Measured properties

SrTiO3 (Pm-3m, Z = 1, diffraction) | measured | cell volume 59.56 Å³
Zr5Sb3Ni (Hf5Sn3Cu type, P63/mcm, Z = 2) | measured | cell volume 363.8 Å³